| Crystal | Symmetry | System | Theory | Result | measured |
|---|---|---|---|---|---|
| zirconium trialuminide (ZrAl3) | No. 221 | on the lattice of ZrIr3 | DFT-LDA | lowest optical phonon at the zone centre (negative if imaginary) 250.9 cm⁻¹ | - |
| half-Heusler TiCoSb | F-43m | at 4 GPa | r2SCAN meta-GGA | lowest optical phonon at the zone centre (negative if imaginary) 247.0 cm⁻¹ | - |
| osmium (Os) | No. 194 | - | PBE+rVV10L | lowest optical phonon at the zone centre (negative if imaginary) 163.2 cm⁻¹ | - |
| SrZnSbF | No. 129 | - | PET-OMAD-S (machine-learned potential) | lowest optical phonon at the zone centre (negative if imaginary) 52.98 cm⁻¹ | - |
| wurtzite BP | P63mc | -1% biaxial strain in the (0001) plane | DFT (PBEsol) | lowest optical phonon at the zone centre (negative if imaginary) 210.6 cm⁻¹; mean lattice thermal conductivity at 300 K 484.8 W/(m K); lattice thermal conductivity across the c axis at 300 K 530.0 W/(m K); lattice thermal conductivity along the c axis at 300 K 394.3 W/(m K); mean lattice thermal conductivity at 300 K with a single isotope of each element 536.2 W/(m K) | unstrained BP (F-43m): thermal conductivity 350 W/(m K) (300 K), thermal conductivity 540 W/(m K); unstrained BP (cubic, F-43m): thermal conductivity 500 W/(m K) (298 K) |
| NiAs-type palladium monotelluride | - | - | DFT (PBEsol) | lowest optical phonon at the zone centre (negative if imaginary) 77.96 cm⁻¹; resistivity from phonons at 300 K (in the basal plane) 25.24 μΩ cm; resistivity from phonons at 300 K (along c) 16.83 μΩ cm; electron-phonon coupling constant λ 0.640; electrons' mean free path at 300 K 5.598 nm | resistivity 61.7 μΩ cm (NiAs-type hexagonal, single crystal, 300 K, four-probe resistivity), electron–phonon coupling constant 0.7 (polycrystal, by McMillan's formula, McMillan formula from Tc and a Debye temperature of 200 K) |
| rock-salt PbSe | Fm-3m | -2.4% biaxial strain in the (001) plane, other dimensions held | DFT (PBEsol) | lowest optical phonon at the zone centre (negative if imaginary) 51.88 cm⁻¹ | - |
| RhO2 | P42/mnm | on the lattice of IrO2 | DFT-LDA | lowest optical phonon at the zone centre (negative if imaginary) 145.9 cm⁻¹ | - |
| LiCuH2 | No. 123 | - | MACE-MPA-0 (machine-learned potential) | lowest optical phonon at the zone centre (negative if imaginary) -440.6 cm⁻¹ | - |
| NbTa2 | No. 164 | - | PET-OMAD-S (machine-learned potential) | lowest optical phonon at the zone centre (negative if imaginary) 81.77 cm⁻¹ | - |
| zinc-blende cadmium sulphide | - | +4.5% biaxial strain in the (001) plane | DFT (PBEsol) | lowest optical phonon at the zone centre (negative if imaginary) 210.6 cm⁻¹ | - |
| PtCu3 | No. 221 | - | r2SCAN meta-GGA | lowest optical phonon at the zone centre (negative if imaginary) 138.4 cm⁻¹ | - |
| B1 niobium monocarbide | - | +2.4% uniaxial strain along [110], other dimensions held | DFT (PBEsol) | lowest optical phonon at the zone centre (negative if imaginary) 500.7 cm⁻¹; electron-phonon coupling constant λ 0.888; electrons' mean free path at 300 K 3.543 nm | unstrained NbC (Fm-3m): electron–phonon coupling constant 0.61 |
| PtAl4 | I4/mmm | - | EAM (force field) | lowest optical phonon at the zone centre (negative if imaginary) 83.61 cm⁻¹ | - |
| CaCuO2 | P4/mmm | at 10 GPa | DFT (PBEsol) | lowest optical phonon at the zone centre (negative if imaginary) 159.4 cm⁻¹; resistivity from phonons at 300 K (in the basal plane) 3.285 μΩ cm; resistivity from phonons at 300 K (along c) 143.6 μΩ cm; electron-phonon coupling constant λ 0.098; electrons' mean free path at 300 K 37.99 nm | - |
| marcasite-type ruthenium diarsenide | No. 58 | -0.75% biaxial strain in the (100) plane | DFT (PBEsol) | lowest optical phonon at the zone centre (negative if imaginary) 128.4 cm⁻¹; mean lattice thermal conductivity at 300 K 37.20 W/(m K); mean lattice thermal conductivity at 300 K with a single isotope of each element 39.55 W/(m K) | unstrained RuAs2 (Pnnm): thermal conductivity 16 W/(m K) (polycrystal, 295 K, laser flash) |